Simulation summary

Au6CdAg in Cmmm by vdW-DF-cx → atomic volume 17.7 A^3/atom
Fe4Co6NiPd5 in #2 by GGA-PBEsol → atomic volume 12.1 A^3/atom
Bi3S5 in #12 by r2SCAN+rVV10 → atomic volume 24.8 A^3/atom
ordered Sn0.125Si0.875 in #115, -1% biaxial strain in the (001) plane by PET-MAD-S 1.6 (machine-learned potential) → atomic volume 21.5 A^3/atom
Sn6Si3C in #119 by r²SCAN → atomic volume 26.1 A^3/atom
ordered Hf0.75Ti0.25Ru in #229 by r²SCAN → atomic volume 16.3 A^3/atom
RbAg2Au3 in #191 by r²SCAN → atomic volume 21.9 A^3/atom
Zr4Co3Rh in #166 by r²SCAN → atomic volume 16.9 A^3/atom
RbMn4S8 in #166 by r²SCAN → atomic volume 25.3 A^3/atom
Ni3Bi2S2 in #166 by r²SCAN → atomic volume 18.0 A^3/atom [experiment: Ni3Bi2S2 (C2/m): volume 18.28 Å³/atom (diffraction)]
ordered Al0.25Ga0.75Y in #123 by PET-OMat-S (machine-learned potential) → atomic volume 23.0 A^3/atom
PbHgSeTe in P2/m by vdW-DF2 → atomic volume 33.6 A^3/atom